{"formula": "HfMnB4", "sg": "P6/mmm, #191", "xc": "r2SCAN meta-GGA", "E_form [eV per atom]": -0.68}
{"formula": "YAlC4", "sg": "I41/amd, #141", "xc": "r2SCAN meta-GGA", "average volume per atom [Å3/atom]": 12.6}
{"formula": "B1 barium telluride", "case": "+1% biaxial strain parallel to (001)", "xc": "GGA-PBEsol", "bulk modulus B0 [GPa]": 30, "experimental value": "unstrained BaTe (Fm-3m): bulk modulus 35.8 GPa"}
{"formula": "Yb3ZrF10", "sg": "Cmcm, #63", "xc": "PBE0", "net magnetization [μB/atom]": 0.00}
{"formula": "B3 beryllium selenide", "xc": "DFT-LDA", "average volume per atom [Å3/atom]": 16.5}
{"formula": "Pt3Al", "sg": "Pm-3m, #221", "xc": "GGA-PBE", "shear modulus of elasticity [GPa]": 91.6, "modulus of elasticity [GPa]": 242}
{"formula": "Ba2RhIr2B2", "sg": "C2/m, #12", "xc": "r2SCAN meta-GGA", "net magnetization [μB/atom]": 0.00}
{"formula": "γ-tantalum oxynitride", "xc": "r2SCAN meta-GGA", "E_form [eV per atom]": -2.14}
{"formula": "SrCaZnN2", "sg": "Cmcm, #63", "xc": "GGA-PBEsol", "average volume per atom [Å3/atom]": 17.2}
{"formula": "AuCd-type MoIr", "xc": "revTPSS", "avg. Fermi velocity vF [10⁵ m/s]": 5.790}
{"formula": "SnGe2O6", "sg": "C2, #5", "case": "-2.4% biaxial strain parallel to (001)", "xc": "GGA-PBE", "remark": "doubtful", "hole effective mass (harmonic mean over directions) [m_0]": 4.158}
{"formula": "CuHgSeCl", "sg": "Pbam", "xc": "GGA-PBE", "average volume per atom [Å3/atom]": 25.5, "experimental value": "volume 23.54 Å³/atom (diffraction)"}
{"formula": "germanium carbide", "sg": "P63/mmc, #194", "case": "ultrathin sheet, 1L", "xc": "rev-vdW-DF2", "energy of cleavage [J/m²]": 0.31}
{"formula": "SrCdMn2O6", "sg": "Pmn21, #31", "xc": "r²SCAN+U", "mass per unit volume [g/cm³]": 6.33, "decomposition energy ΔEd (compound minus competing phases) [meV/atom]": 88}
{"formula": "MoVN2", "sg": "P-6m2, #187", "xc": "GGA-PBEsol", "density of states N(E) averaged over approximately EF ± 0.2 eV [states/eV per atom]": 0.386, "avg. Fermi velocity vF [10⁵ m/s]": 3.801, "intraband plasma frequency ωp (isotropic average) [eV]": 4.353, "basal-plane Drude plasma energy ħω_p [eV]": 5.267, "ħω_p,c [eV]": 1.172, "ρ0λ averaged over transport directions [10⁻¹⁶ Ω m²]": 11.84}
{"formula": "ordered Sc0.5In0.5N", "sg": "P-4m2, #115", "xc": "GGA-PBEsol", "E_form [eV per atom]": -0.88}
{"formula": "CaCP2", "sg": "R-3m, #166", "xc": "AM05", "average volume per atom [Å3/atom]": 26.7}
{"formula": "TlLa5Te8", "sg": "I-4, #82", "xc": "r2SCAN meta-GGA", "net magnetization [μB/atom]": 0.00}
{"formula": "Ta3GaB4", "sg": "P-6m2, #187", "xc": "anisotropic Eliashberg theory in PBEsol", "critical temperature within the anisotropic Migdal–Eliashberg formalism [K]": 0.5}
{"formula": "Rb7V2Cl11", "sg": "C2/m, #12", "xc": "r²SCAN+rVV10", "average volume per atom [Å3/atom]": 27.8}
{"formula": "Cs5Au2Bi", "sg": "C2/m", "xc": "GGA-PBE", "decomposition energy ΔEd (compound minus competing phases) [meV/atom]": 18}
{"formula": "NaCuThTeS2", "sg": "Cmcm, #63", "xc": "HSE06 hybrid DFT", "calculated band-gap energy [eV]": 1.98}
{"formula": "VNi4P16", "sg": "C2/c, #15", "xc": "r2SCAN meta-GGA", "spectrally averaged (700–1350 nm) volume-normalised absorption of a small nanosphere in water [μm² per μm³]": 4.4, "spectrally averaged (400–700 nm) volume-normalised absorption of a small nanosphere in water [μm² per μm³]": 8.8}
{"formula": "ordered MoS0.5SeTe0.5", "sg": "P21/m, #11", "case": "ultrathin sheet, layer count 2", "xc": "r2SCAN meta-GGA", "average electron effective mass [m_0]": 0.63}
{"formula": "Mn(SeH)2", "sg": "Fdd2, #43", "xc": "HSE06 hybrid DFT", "calculated band-gap energy [eV]": 3.80}
{"formula": "D024 TiNi3", "xc": "r2SCAN meta-GGA", "average volume per atom [Å3/atom]": 11.4, "experimental value": "volume 11.67 Å³/atom (diffraction)"}
{"formula": "LuAc2GaO6", "sg": "Fm-3m, #225", "xc": "r2SCAN meta-GGA", "net magnetization [μB/atom]": 0.00}
{"formula": "LaGeTe", "sg": "P4/nmm, #129", "xc": "GGA-PBE", "average volume per atom [Å3/atom]": 29.0}
{"formula": "CdP2O6", "sg": "Pbca", "xc": "r²SCAN+rVV10", "mass per unit volume [g/cm³]": 3.94, "decomposition energy ΔEd (compound minus competing phases) [meV/atom]": -27, "cohesive energy Ec [eV per atom]": 5.05, "experimental value": "CdP2O6 (orthorhombic, P212121): density 3.88 g/cm³ (X-ray diffraction)"}
{"formula": "Rb2BaPuO6", "sg": "R-3, #148", "xc": "r2SCAN meta-GGA", "E_form [eV per atom]": -2.29}
{"formula": "ordered Mg0.5Zn0.5O", "sg": "P3m1, #156", "case": "+2% biaxial strain parallel to (0001)", "xc": "GGA-PBEsol", "bulk modulus B0 [GPa]": 118}
{"formula": "Cu4B12S7", "sg": "I41, #80", "xc": "r²SCANh", "calculated lowest direct bandgap [eV]": 2.06, "mass per unit volume [g/cm³]": 3.40}